Cd₂Pb₃Se₅ in R3̄m, no. 166 by HSE06 => theoretical min. direct gap 0.975 eV
γ-GaSe in R3m, +1.5% uniaxial strain along [11-20] by HSE06+D3 => theoretical min. direct gap 1.750 eV, hole conductivity effective mass (directional harmonic mean) 0.344 m_e [measured: GaSe (phase not stated): hole mass = 0.5 m_e (density-of-states, approximate value, p-type, Hall constant); unstrained GaSe (R3m): band gap = 2.1 eV (Photoluminescence)]
BeCd₃SeTe₃ in Cm, no. 8, lattice fixed to that of BeZn₃SeTe₃ by DD-PBE0 => theoretical min. direct gap 1.859 eV
r-BN in R3m, at 2 GPa by r²SCAN+rVV10 => theoretical min. direct gap 5.402 eV [measured: BN (hexagonal layered, P63/mmc): smallest direct gap = 6.36 eV (film, 300 K, photocurrent excitation spectroscopy)]
C₁₆F₈I₂ in P2₁/c, no. 14, pressurized to 2 GPa by DD-r²SCANH => theoretical min. direct gap 3.680 eV
GeSi₂ in I4̄m2, no. 119, under uniaxial strain of +2.4% in the [001] direction by HSE06 => theoretical min. direct gap 1.318 eV
COS in R3m, no. 160 by rVV10 => theoretical min. direct gap 4.597 eV
Ge₃N₈Si₃ in R3, no. 146, (0001)-plane biaxial strain: +0.75% by HSE06 => theoretical min. direct gap 4.563 eV
La2WO6 in Pmn21, -2.25% biaxial strain in the (001) plane, other dimensions held by HSE06 => theoretical min. direct gap 4.417 eV
Li3N in Pm-3m by HSE06 => theoretical min. direct gap 2.651 eV
CdCs₂O₂ in I4/mmm, no. 139 by DD-RSH-CAM => theoretical min. direct gap 4.641 eV
Se₅Sn₂Sr₄Te in C2/m, no. 12 by r²SCANh => theoretical min. direct gap 2.002 eV
zinc-blende CdTe in F4̄3m, no. 216, under uniaxial strain of +3% in the [110] direction by LDA => theoretical min. direct gap 0.579 eV [measured: CdTe (F-43m): band gap = 1.4 eV (p-type electrode)]
WSSe in P-6m2, -1% biaxial strain in the (0001) plane by rev-vdW-DF2 => theoretical min. direct gap 1.084 eV [measured: WSSe (alloy, P63/mmc): optical gap = 1.77 eV (1 layer, micro-photoluminescence peak)]
ceria (CeO2) in Fm-3m, +3% shear strain between [001] and [110] by r²SCANh => theoretical min. direct gap 3.207 eV [measured: unstrained CeO2 (cubic fluorite, Fm-3m): smallest direct gap = 3.27 eV (powder, UV-vis absorption)]
ZrTi2Ni3Si3 in P3m1 by LC-ωPBE => theoretical min. direct gap 5.685 eV
BMg₃N₃ in P6₃/m, no. 176 by DSH => theoretical min. direct gap 4.271 eV
Pt₅S₈Se₂ in P3̄m1, no. 164 by r²SCAN+D3(BJ) => theoretical min. direct gap 0.911 eV
Bi₂Hf₂PdRu in I4̄2d, no. 122 by HSE03 => theoretical min. direct gap 0.542 eV
Mg2LaNbO6 in R3 by HSE06 => theoretical min. direct gap 5.276 eV
Cd₂Mg₂SeTe₃ in Pmm2, no. 25 by PBEsol => theoretical min. direct gap 1.199 eV
CKN₅O₂ in Cc, no. 9 by evGW0@PBEsol => theoretical min. direct gap 6.846 eV
InPO4 in P6222 by DD-RSH-CAM => theoretical min. direct gap 8.264 eV
C₃GeSi₄ in I4̄2m, no. 121, pressurized to 5 GPa by MS2 => theoretical min. direct gap 0.329 eV